Computed values

According to r2SCAN, TiWIrAl (space group F-43m) has a lowest zone-center optical phonon frequency (negative if imaginary) of 121.9 cm^-1, an e-ph coupling constant of 0.736 and an electron mean free path at room temperature of 2.427 nm.
At the r2SCAN level, Zr2GaC (space group P63/mmc) shows a net magnetic moment μ of 0.0 μB/atom.
According to HSE06@PBE, B1 calcium sulfide has a theoretical lowest direct band-gap energy E<sub>dir</sub> of 4.414 eV. Measurements on CaS (Fm-3m) find a smallest direct gap of 5.34 eV (NaCl type, single crystal, 2 K, direct gap at X point).
At the PBEsol level, FeSi-type ruthenium monosilicide shows a crystallographic density D<sub>x</sub> of 8.314 g/cm3, an avg. NN distance r<sub>NN</sub> of 2.380 Å, a lattice constant a of 4.690 Å and a Ru-site bond length averaged over the 13 nearest neighbours of 2.683 Å. As measured, it has a density of 8.25 g/cm³ (FeSi type) and a = 4.706 Å.
At the r2SCAN level, Mg<sub>2</sub>AlSi<sub>2</sub>N<sub>5</sub> (space group Cc) (nonmagnetic calculation) shows a ΔH<sub>f</sub> of -1.4 eV per atom.
According to r²SCAN+D4, BiI<sub>2</sub>Br (space group Immm) has a net magnetic moment μ of 0.0 μB/atom.
At the r²SCAN+U level, BaMnFe3O7 (space group P21) shows a cell volume per atom of 13 Å^3/atom.
At the HSE06@PBE level, RbLiTa<sub>2</sub>O<sub>6</sub> (space group Pmm2) (+2% strain along [100], no Poisson relaxation) shows a theoretical lowest direct band-gap energy E<sub>dir</sub> of 4.096 eV.
At the HSE06, of the electrons alone, at long wavelengths level, BaC4O4 (space group I4/mcm) shows a n<sub>max</sub> − n<sub>min</sub> of 0.186 and an optical index n of 1.735.
According to HSE06, InAlSe<sub>2</sub> (space group P-6m2) has a theoretical VBM–CBM gap of 2.0 eV.
According to r2SCAN, BaPt (space group P6<sub>3</sub>/mmc) (species: O2) has an energy released on O<sub>2</sub> uptake of 9.34 eV per molecule and an O<sub>2</sub> uptake by weight in the first reaction step of 1.6 %.
At the r2SCAN level, TiTaB (space group Fmmm) shows a cell volume per atom of 13 Å^3/atom.